Calculated properties

Crystal; Space group; Case; Functional; Result; lab value
MgMn6Ge6; Immm; -; r²SCAN; "EFG tensor eigenvalue V_zz for Mg -0.92 ×10²¹ V/m²; EFG asymmetry parameter η at the Mg site 0.01; absolute value of eQV_zz/h at the magnesium nucleus 4.41 MHz; highest NQR transition frequency for Mg 1.32 MHz"; -
TiHg2Cu3; P-3m1, no. 164; -; PET-OMat-S (machine-learned potential); lowest Γ-point phonon frequency excluding acoustic modes (imaginary reported as negative) 37.99 cm-1; -
defect chalcopyrite HgGa2Se4; I-4; -; HSEsol; theoretical band gap 1.85 eV; band gap = 1.95 eV
Sc2SbAsO6; R3m, no. 160; +0.8% (10-10) biaxial strain; r2SCAN-L; volume per atom 14.8 Å³ per atom; -